First-principles data

* Zr2N2S (space group P-3m1): r²SCAN average volume per atom 14.6 Å³ per atom [measured: volume = 14.43 Å³/atom (diffraction)]
* TiRuO$_{3}$ (space group #161), biaxially strained by -3% in the (0001) plane, cell otherwise fixed: PBEsol total energy per atom referenced to zero strain 30.63 meV per atom, avg. in-plane stress (+ = tension) -17.15 GPa
* Li3Mg4Al3O10 (space group C2/m): r²SCAN ρ$_{calc}$ 3.50 g/cc, energy above the convex hull of competing phases 12 meV per atom, cohesive energy per atom 5.50 eV per atom
* Th$_{2}$Os (space group #140): r²SCAN modulus of rigidity 16 GPa, Young's modulus (Y) 46 GPa
* B11 TiAg, +3% (001) biaxial strain: r²SCAN c-axis resistivity–mean free path product 41.46 10⁻¹⁶ Ω m², avg. in-plane stress (+ = tension) 3.877 GPa
* ordered Sb$_{2}$S$_{1.5}$Te$_{1.5}$ (space group #8), two-dimensional crystal, thickness 1 layer: PBE+D3(BJ) energy of cleavage 0.39 J m⁻²
* ordered Mg$_{0.5}$Cd$_{0.5}$Se (space group #33): r²SCAN calculated energy gap 2.20 eV
* KAsS$_{2}$ (space group #15): r2SCAN+rVV10 average volume per atom 27.5 Å³ per atom
* NaBa$_{3}$Cl$_{7}$ (space group #173): r2SCAN+rVV10 hydrostatic piezoelectric strain constant 0.9 pC/N, lowest principal piezoelectric d coefficient (E ∥ polar axis) -4.6 pC/N, max. piezoelectric shear coefficient d$_{shear}$ 9.9 pC/N, k²_max (thickness-shear mode) 1.1 %
* K$_{2}$BaCrAs$_{2}$ (space group #12): r²SCAN maximum local magnetic moment 3.52 μ_B, saturation magnetization 0.24 T, magnitude of the spin polarisation of the Fermi-level density of states 100 %, lowest energy among non-FM spin configurations, referenced to FM 18.9 meV per magnetic atom
* NaNb$_{3}$Se$_{6}$ (space group #189): r2SCAN+rVV10 ρ$_{calc}$ 5.38 g/cc, energy above the convex hull of competing phases 9 meV per atom, cohesive energy per atom 4.87 eV per atom, electronic density of states at the Fermi level N(E$_{F}$) 0.42 per eV per atom
* KZnP (space group P-6m2): PBEsol effective mass of electrons 0.14 mₑ
* NaI (space group #225): PBEsol calculated energy gap 3.58 eV [measured: band gap = 5.9 eV (at an uncertain temperature)]
* TiS (space group #63): LAK (remark: doubtful: the average over energy may be far from the value at the Fermi level itself, and can even change the other way) electronic density of states near the Fermi level (within about 0.4 eV) 0.529 states/eV per atom
* 1T-SnSe$_{2}$ (space group #164), two-dimensional crystal, thickness 1 layer: SevenNet-l3i5+D3(BJ) (machine-learned potential) energy of cleavage 0.34 J m⁻²
* fluorite-type BaF$_{2}$, uniaxial strain ∥ [110]: +3%, transverse dimensions constant: MS2 calculated direct band gap 7.111 eV [measured: unstrained BaF2 (Fm-3m): smallest direct gap = 11.0 eV (far-UV reflectance)]
* PbTiO$_{3}$ (space group #160), wavelength: 1064: at 1064 nm, r2SCAN carried to HSE06's gap by Miller's rule maximum phase-matched d$_{eff}$ at 1064 nm 8.16 pm/V, phase-matched second-harmonic figure of merit d_eff²/n³ at a fundamental wavelength of 1064 nm 4.10 pm²/V², powder SHG coefficient at 1064 nm 13.34 pm/V, largest second-harmonic d coefficient for all-parallel polarisations at a fundamental wavelength of 1064 nm 22.87 pm/V
* AlAs, under 1 GPa: rVV10 effective mass of electrons 0.32 mₑ [measured: AlAs (F-43m) at ambient pressure: electron mass = 0.71 m_e (density-of-states, X minimum)]
* Tl$_{3}$SI (space group #129): HSE06 calculated energy gap 1.29 eV
* PtS (space group P42/mmc), -3% biaxial strain in the (001) plane, other dimensions held: PBE total energy per atom referenced to zero strain 29.06 meV per atom, avg. in-plane stress (+ = tension) -8.549 GPa
* ZnHgSeTe (space group #25), +3% (001) biaxial strain: r²SCAN total energy per atom referenced to zero strain 7.541 meV per atom, avg. in-plane stress (+ = tension) 1.461 GPa
* α-MnTe (space group P63/mmc): r²SCAN magnetic moment 0.00 μ_B/atom
* NbRe (space group #221): PBE average volume per atom 16.4 Å³ per atom
* rutile SnO$_{2}$ (space group #136): rigid-ion Morse (force field) average volume per atom 12.0 Å³ per atom [measured: volume = 11.91 Å³/atom (diffraction)]
* Tl2Sr2CaCu2O8 (space group I4/mmm): r²SCAN ρ$_{calc}$ 7.06 g/cc, cohesive energy per atom 4.42 eV per atom, electronic density of states at the Fermi level N(E$_{F}$) 0.11 per eV per atom
* Lu$_{2}$CI$_{2}$ (space group #164): r2SCAN+D4 calculated energy gap 0.69 eV
* SrOs2O6 (space group R32): r²SCAN ρ$_{calc}$ 8.25 g/cc, energy above the convex hull of competing phases 88 meV per atom, cohesive energy per atom 5.50 eV per atom
* KB$_{6}$ (space group #221): r²SCAN calculated energy gap 0.00 eV
* W$_{4}$Ti (space group #166): PBEsol ρ$_{calc}$ 16.72 g/cc, mean NN distance 2.705 angstrom, length of lattice vector a 4.436 angstrom, lattice parameter c 13.69 angstrom, avg. NN distance at the Ti site (8 neighbors) 2.739 angstrom
* L12 Pt3In (space group Pm-3m), -1.5% biaxial strain in the (001) plane: PBEsol phonon-limited basal-plane resistivity at 300 K 18.96 μΩ cm, 300 K lattice-scattering resistivity along c 21.06 μΩ cm, λ$_{e}$-ph 0.389, average distance an electron travels between collisions at 300 K 5.804 nm
* ThBeGe (space group #109): PBEsol enthalpy of formation -0.64 eV per atom
* VO(PO$_{4}$) (space group #5): G0W0 with the Bethe-Salpeter equation (from r2SCAN) energy of the lowest-lying direct excitonic state at the G₀W₀+BSE level 2.80 eV, calculated excitonic binding energy entering the optical bandgap 0.97 eV